Computed values

According to Boltzmann equation in r2SCAN+rVV10, alpha-GeTe in R3m (temperature: 300) has a mean lattice thermal conductivity at 300 K by the Boltzmann equation in r2SCAN of 3.96 W/(m K), a lattice thermal conductivity in its worst direction at 300 K by the Boltzmann equation in r2SCAN of 2.73 W/(m K), a ratio of the best direction's lattice thermal conductivity to the worst's at 300 K by the Boltzmann equation in r2SCAN of 1.68, a mean width of the phonons, as a share of their frequency, at 300 K by the Boltzmann equation in r2SCAN of 1.58 % and a share of the lattice thermal conductivity that is tunnelling between modes at 300 K by the Boltzmann equation in r2SCAN of 1.64 %. Experimentally, it has a thermal conductivity of 7 W/(m K) (300 K).
At the r2SCAN level, AlFO in Pmn2₁, no. 31 shows a bulk modulus of 155 GPa.
At the r2SCAN+rVV10 level, Br₅GeNaRb₂ in Cmc2₁, no. 36 shows an electrons per atom (filled shells, Rb 4p) of 6.0, a band centre from the valence band top (filled shells, Rb 4p) of -10.17 eV, an electrons per atom (filled shells, Ge 4s) of 1.9, a band centre from the valence band top (filled shells, Ge 4s) of -6.60 eV, an electrons per atom (filled shells, Ge 4p) of 1.6 and an electrons per atom (filled shells, Br 4p) of 5.6.
According to r2SCAN with HSE06 band edges, Se on S's site in Li4P2S6 in P-3m1 (site 6i at 0.23 0.77 0.24, in the growth that favours it most) (remark: further charges may be stable) has a formation energy with Fermi level at valence band top (charge +1) of -0.21 eV and a formation energy with Fermi level at valence band top (charge 0) of 0.09 eV.
At the r2SCAN level, CaPd₂Y in P4/mmm, no. 123 shows an absorption of a small sphere in water (400 to 700 nm) of 36 μm²/μm³ and an absorption of a small sphere in water (700 to 1350 nm) of 5.4 μm²/μm³.
At the r2SCAN+rVV10 level, Am₂RaS₈Si₂ in Cc, no. 9 shows a formation energy of -1.54 eV per atom.
At the r2SCAN level, Fe2RuPt8 in C2/m shows a field gradient Vzz (Fe) of -0.73 ×10²¹ V/m², a field gradient's asymmetry (Fe) of 0.60, a field gradient Vzz (Ru) of 2.21 ×10²¹ V/m², a quadrupole coupling size (Ru) of 24.6 MHz and a highest NQR line (Ru) of 7.29 MHz.
At the r2SCAN+rVV10 with HSE06 band edges level, WTeSe on PbI2 (remark: this method failed a lab check: barrier for holes) shows a hole barrier from the lower sheet into the upper of -1.40 eV.
According to r2SCAN+rVV10, S₂Se₃Y₆ in R-3m, no. 166 has a formation energy of -1.95 eV per atom.
At the r2SCAN level, Cu₂La₂Y in P4/mbm, no. 127 shows a states at the Fermi level per eV per atom of its element (La 5d) of 1.27, a states at the Fermi level per eV per atom of its element (La 4f) of 0.13, a states at the Fermi level per eV per atom of its element (Y 4d) of 1.03 and a states at the Fermi level per eV per atom of its element (Cu 3d) of 0.078.
At the r2SCAN+rVV10 level, Br₂LaO₂Pu in P4mm, no. 99 shows a field gradient Vzz (La) of 9.03 ×10²¹ V/m², a field gradient's asymmetry (La) of 0.25, a quadrupole coupling size (La) of 45.0 MHz, a highest NQR line (La) of 9.57 MHz, a field gradient Vzz (O) of -1.27 ×10²¹ V/m² and a field gradient's asymmetry (O) of 0.39.
At the AM05 level, Sn in Fm-3m, no. 225 (remark: doubtful: the k-mesh, or the interpolation on it, may be too coarse) shows a volume of 26.5 Å³ per atom. In experiments on Sn (I41/amd), the volume is 27.06 Å³/atom (298 K, diffraction).
At the HSE06 level, Al_Mg in ilmenite MgO₃Sn (remark: further charges may be stable) shows a transition level above valence band (+1/0) of 4.47 eV and a transition level below conduction band (+1/0) of 0.04 eV.
At the r2SCAN+rVV10 level, AlCuPY in P-4m2, no. 115 shows a theoretical band gap of 0.00 eV.
At the r2SCAN level, MgRuY₄Zn₂ in R-3m, no. 166 shows an interband ε2 (3 eV) of 11 and an interband ε2 (5 eV) of 6.5.
According to evGW0@r2SCAN, Pb2MgSe2Te in Immm has a theoretical smallest direct gap of 1.823 eV.
According to r2SCAN+rVV10, the (2 1 0) facet of ordered Hg₀.₂₅Cd₀.₇₅Te in P-43m, no. 215 (top layer a half layer of Cd, then a half layer of Te, Cd (out of HgCd) and 2 Te, from the bulk band edges) has a surface ionization energy of 5.16 eV.
At the r2SCAN+rVV10 level, Ba5PdP in P21/m shows an energy above hull of 52 meV/atom, a cohesive energy of 3.32 eV/atom and a density of 4.15 g/cm³.
At the r2SCAN+rVV10 level, Ru₂Se₄Sn in P1, no. 1 shows a density of 7.83 g/cm³, an energy above competing phases of 64 meV/atom, a cohesive energy of 4.39 eV/atom and a states at Fermi level of 0.08 per eV per atom.
According to HSE06, C₃₀H₃₈S₁₂ in P-1, no. 2 has a theoretical least direct gap of 2.35 eV and a theoretical band gap with spin-orbit coupling of 2.35 eV.
According to r2SCANh, Hg₃S₂Te in C2, no. 5 has a volume of 28.5 Å³ per atom.
According to r2SCAN and r2SCAN+rVV10, Bi₃ScSe₆ in P2₁/m, no. 11 has an electronic permittivity of 13.6, an ionic permittivity of 33.9, a refractive index of 3.68, a birefringence of 0.299, a reflectance below the gap of 0.328 and an electronic polarisability of 52.7 Å³ per formula unit.
According to r2SCAN, F₆InRbZr in P-31c, no. 163 has a hole mass (in the ab plane) of 2.9 m_e and a hole mass (along c) of 0.55 m_e.
At the r2SCAN level, Eu2CrH6 in Fm-3m shows a site moments (Eu) of 6.71 μB and a site moments (Cr) of -1.50 μB.